How well do first-principles methods describe C40 CrSi2?

C13: calculated: MACE-MPA-0 (machine-learned potential) 136 GPa; DFT (PBEsol) 111.8 GPa; PET-OMAD-S (machine-learned potential) 121.5 GPa; DFT (r2SCAN) 112 GPa; DFT (PBE) 105 GPa; PW91 107.6 GPa | measured: 82.6 GPa (single crystal)
Lattice thermal conductivity at 300 K: calculated: Boltzmann equation in the hybrid HSE06, by the Boltzmann equation in HSE06 28.1 W/(m K); Boltzmann equation in r²SCAN 28.3 W/(m K); PET-OMAD-S+D3(BJ) (machine-learned potential) 30.1 W/(m K); DFT (r2SCAN) 27.62 W/(m K); DFT (PBEsol) 25.26 W/(m K); Boltzmann equation in PET-MAD, on a structure that the potential relaxed and DFT didn't, by the Boltzmann equation in a learned potential 19.14 W/(m K); PET-OMat-S (machine-learned potential) 19.66 W/(m K) | measured: 10.6 W/(m K) (thermal conductivity, 293 K)
Heat capacity at 300 K: calculated: PET-OMAD-S (machine-learned potential) 61.92 J/(K mol CrSi2); DFT (r2SCAN) 60.81 J/(K mol CrSi2); DFT (PBEsol) 61.38 J/(K mol CrSi2) | measured: 63.73 J/(mol K) (heat capacity, 300 K)
Shear modulus: calculated: DFT (LDA) 173 GPa; PET-OMAD-S (machine-learned potential) 142.2 GPa; r²SCAN+rVV10 179 GPa; MACE-MPA-0 (machine-learned potential) 138.7 GPa; DFT (r2SCAN) 176 GPa; DFT (PBE) 157 GPa; hybrid DFT (HSE06) 184 GPa; PW91 152.8 GPa; DFT (PBEsol) 167.2 GPa | measured: 147 GPa; 153.3 GPa (single crystal)
C12: calculated: DFT (PBE) 64.78 GPa; PW91 68.37 GPa; DFT (r2SCAN) 71.6 GPa; PET-OMAD-S (machine-learned potential) 70.01 GPa; MACE-MPA-0 (machine-learned potential) 84.39 GPa; DFT (PBEsol) 73.65 GPa | measured: 45.3 GPa (single crystal)
Band gap: calculated: DFT (r2SCAN) 0.57 eV; PBE0 2.07 eV; MGGAC 0.66 eV; r²SCAN0 2.31 eV; GW (G₀W₀@PBE) 0.47 eV; GW (G₀W₀@r²SCAN) 0.53 eV; hybrid DFT (HSE06) 1.38 eV; DFT (PBEsol) 0.34 eV; TASK 0.59 eV; vdW-DF3-opt2 0.35 eV; mBJ 0.54 eV; BLYP 0.35 eV; MVS 0.28 eV; DFT (LDA) 0.31 eV | measured: 0.4 eV (hexagonal C40, quoted from earlier experiments)